DFT results

At the PBEsol level, Ag2LiGaF6 (space group Fm-3m) shows a lowest optical phonon at the zone centre (negative if imaginary) of -115.2 cm⁻¹, a mean electronic relative permittivity of 2.998, a long-wavelength refractive index (mean over directions) of 1.732 and a birefringence (extraordinary less ordinary index) of 0.000.
At the r²SCAN level, Zr4GaC2P (space group P-6m2) shows a states at the Fermi level per eV per atom of its element (Zr 4d) of 0.54, a states at the Fermi level per eV per atom of its element (Ga 4s) of 0.019, a states at the Fermi level per eV per atom of its element (Ga 4p) of 0.22, a states at the Fermi level per eV per atom of its element (C 2p) of 0.060 and a states at the Fermi level per eV per atom of its element (P 3p) of 0.13.
According to r2SCAN+U, BiVO3F (space group P2_1/c) has a magnetisation of 0.14 T.
At the r2SCAN+rVV10 level, amorphous PTeSe (atomic ratio P:Te:Se = 10:64:26) (remark: a learned potential made the glass; this method failed its lab check; its conductivities tend to be low) shows a Allen-Feldman thermal conductivity (600 K) of 0.136 W/(m K).
According to r2SCAN+U, Mg5CoO6 (space group C2/m) (at 300 K) has a cubic forces at classical thermal displacements percent of harmonic of 13 and a four phonon percent of heat carrying phonons scattering of 6.
According to HSE06+D3, zinc-blende InSb (space group F-43m) has a calculated band gap of 0.60 eV. When it is measured, the band gap is 0.16 eV.
According to EV93, TaGe2 (space group P6222) (+0.75% shear strain between [0001] and [1-100]) has a density of states within about 0.2 eV of the Fermi level of 0.368 states/eV per atom.
At the r²SCAN level, MoNiRu2 (space group P4/mmm) shows a nearest neighbours (Mo–Ru) of 2.64 Å and a nearest neighbours (Ni–Ru) of 2.64 Å.